glassy Te0.83Sb0.17 by a learned potential → volumetric mass density 6.062 g/cm³, number of atoms per unit volume 28.84 atoms/nm³, mean coordination number 3.016
YCo2Si (Cmcm) by r²SCAN+DMFT at 600 K with a fixed double counting, paramagnetic → charge gap of the paramagnetic DMFT solution 0.0 eV, mass enhancement m*/m from DFT+DMFT 1.36, DMFT electronic specific heat coefficient per formula unit 7.9 mJ/(mol K²), maximum root-mean-square z component of the instantaneous local moment in DMFT 1.41 μB, largest PM-state long-lived site magnetic moment along one axis calculated with DMFT 0.25 μB
P-3m1 Sm2O2S(0001) on P63/mmc MoSe2(0001), fit 2 by r²SCAN+rVV10 with HSE06 band edges (remark: 4f levels left out) → band offset VBM(film) − VBM(substrate) -0.831 eV, band offset CBM(film) − CBM(substrate) 1.70 eV
K2MnU3O12 (R-3m) by r²SCAN+U shifted to the HSE06 gap → direct optical absorption onset E_onset at 1 μm⁻¹ 3.21 eV, theoretical onset energy in excess of the band gap Eg 0.18 eV, direct optical absorption onset E_onset at 10 μm⁻¹ 3.57 eV, direct contribution to the absorption coefficient at 589 nm 0.00 per μm, ideal solar cell efficiency for a 0.5 μm thick absorber with direct absorption only 2.6 %
RbNdTe4 (P4/nbm) by r²SCAN+rVV10 → band center ε_5p − E_VBM of occupied Te states -2.84 eV
uvarovite (Ca3Cr2Si3O12) by PBE+U → a-axis length 12.127 Å [measured: a = 11.999 Å (garnet, 299 K, X-ray diffraction)]
RbLaO2(10-14) (R-3m)/SrTiO3(100) (Pm-3m) interface by r²SCAN+rVV10 with HSE06 band edges → band offset VBM(film) − VBM(substrate) -0.451 eV, band offset CBM(film) − CBM(substrate) 0.959 eV
V2CrIr2CuAl2 (P-4m2) by r²SCAN+SOC → magnetic anisotropy constant K -2.83 MJ/m³, magnetic anisotropy ΔE -0.62 meV per magnetic atom
Au (Fm-3m), +1.5% uniaxial strain along [111] by PET-OMat-S (machine-learned potential) → mean atomic volume 18.0 Å³ per atom [measured: unstrained Au (Fm-3m): volume 16.96 Å³/atom (diffraction)]
Ca2Ir3AgGe4 (P-4m2) by r2SCAN → Ir 5d PDOS per atom integrated over occupied states 8.2, occupied Ir 5d band centre relative to EF -2.93 eV, Ag 4d PDOS per atom integrated over occupied states 9.7, occupied Ag 4d band centre relative to EF -5.79 eV, Ge 4s PDOS per atom integrated over occupied states 1.5, occupied Ge 4s band centre relative to EF -9.34 eV
MgCd2As2 (P-3m1), (01-11) surface plane by r²SCAN+rVV10 → surface ionisation energy 4.38 eV
RbSb3Se5 (P21/c) by r²SCAN+rVV10 → valence-band separation Ev1 − Ev2 0.00 eV
C2H3N3O4SZn (P-1) by r²SCAN+rVV10 → energy above hull (E_hull) 162 meV per atom, cohesion energy 4.51 eV per atom, ρ_calc 2.62 g/cm³
NbWS4 (P-6m2) by r2SCAN → largest atomic magnetic moment 0.41 μB, magnetic polarization J 0.00 T, magnitude of the spin polarization at the Fermi level 0.00 %, E(lowest non-FM order) − E(FM) -20 meV per magnetic atom
SrY4In5 (P4/mmm), (110) surface, 5.3 Å film by HSE06 (remark: doubtful) → N(E) within ~0.2 eV of EF 0.533 states/eV per atom
Sr2Zn5In (Cmcm) by r2SCAN → distance between nearest zinc atoms 2.57 Å, first-neighbor distance r(Zn–In) 2.78 Å, first-neighbor distance r(Sr–Zn) 3.23 Å